First-principles data

r²SCAN predicts that BaZn<sub>2</sub>Hf<sub>2</sub>O<sub>7</sub> (I4/mmm, #139) has a theoretical spin-orbit-corrected direct band-gap energy of 3.99 eV.
rVV10 gives CN<sub>6</sub>O (Pnma, #62) a lowest zone-center optical phonon frequency (negative if imaginary) of 25.96 cm-1.
r²SCAN+rVV10 predicts that titanium tetrachloride (P2<sub>1</sub>/c, #14) has a shear modulus of elasticity of 5.4 GPa, a Young's modulus (Y) of 13.3 GPa, a Poisson ratio (ν) of 0.23, a ρ of 2.20 g/cm^3, a bulk modulus (K) of 8.3 GPa and a universal anisotropic index of 0.07. Experiment gives it a density of 2.06 g/cm³ (solid).
HSE06 gives monoclinic SiAs (C2/m) a theoretical band gap of 1.5 eV. Measurements on it find a band gap of 1.45 eV (powder, diffuse reflectance).
r²SCAN predicts that Ag6ZnF12 (R-3) has a logarithmic volume derivative of the magnetic moment of 0.07 and a bulk modulus (K) of 67.3 GPa.
RS-DDH predicts that As at the O position (As<sub>O</sub>) (3-fold site) in YSeO<sub>3</sub>F (P2<sub>1</sub>/m, #11) (dopant: As, 8.33%) has a theoretical electronic gap between occupied and empty levels of 3.239 eV, a net spin magnetic moment per cell of 1 Bohr magnetons and a largest local spin magnetic moment μ<sub>spin</sub> of 0.407 Bohr magnetons.
r²SCAN+rVV10 with HSE06 band edges predicts that a cubic TiN (100) contact to monoclinic ZrO<sub>2</sub> (110) (remark: this method failed a lab check: a barrier's change between two metals on one substrate) has an electron barrier height of 0.895 eV and a hole barrier height of 4.31 eV. Experiment gives TiN on ZrO2 a Schottky barrier for electrons of 2 eV (film, in ZrO2/SrO/ZrO2 capacitor stack, approximate, internal photoemission).
r²SCAN+rVV10 predicts that CaCo2O6 (P-31m) (+0.75% uniaxial strain along [11-20]) (remark: doubtful: the cells may differ in a second way, such as a distortion that only some of them made, so their differences needn't come from the stated change) has a DOS within ~0.2 eV of E<sub>F</sub> of 0.536 states/eV per atom.
r²SCAN predicts that zincblende indium phosphide has a temperature coefficient of the band gap at 300 K of -0.36 meV/K, a band gap ZPR of -68 meV, a band gap renormalization at 300 K of -141 meV, a change in band gap from 0 to 300 K of -73 meV and a directionally averaged high-frequency permittivity of 9.60. In experiments on it, the electronic permittivity is 9.6 (300 K).
rVV10 predicts that C<sub>7</sub>H<sub>6</sub>N<sub>2</sub> (P2<sub>1</sub>, #4) (under an applied pressure of 1.5 GPa) has a hole conductivity effective mass (directional harmonic mean) of 4.748 m0.
r²SCAN+rVV10 predicts that Tl2OsBr4Cl2 (C2/m) has an electric field gradient (EFG) V<sub>zz</sub> at thallium nuclei of 3.23 ×10²¹ V/m², an asymmetry parameter η of the Tl EFG tensor of 0.84, an electric field gradient (EFG) V<sub>zz</sub> at bromine nuclei of 33.6 ×10²¹ V/m², an asymmetry parameter η of the Br EFG tensor of 0.16, a magnitude of the Br quadrupole coupling constant of 251 MHz and a frequency of the uppermost Br NQR line of 126 MHz.
HSE06 with spin–orbit coupling predicts that the junction between Cd<sub>0.3125</sub>Hg<sub>0.6875</sub>Te and Zn<sub>0.125</sub>Cd<sub>0.125</sub>Mg<sub>0.75</sub>S<sub>0.125</sub>Te<sub>0.875</sub> on a (001) CdTe substrate has a conduction-band edge of Zn0.125Cd0.125Mg0.75S0.125Te0.875 above that of Cd0.3125Hg0.6875Te of 1.41 eV, a valence-band edge of Cd0.3125Hg0.6875Te above that of Zn0.125Cd0.125Mg0.75S0.125Te0.875 of 0.741 eV, a theoretical E<sub>g</sub>(Cd0.3125Hg0.6875Te) of 0.105 eV and a theoretical E<sub>g</sub>(Zn<sub>0.125</sub>Cd<sub>0.125</sub>Mg<sub>0.75</sub>S<sub>0.125</sub>Te<sub>0.875</sub>) of 2.26 eV.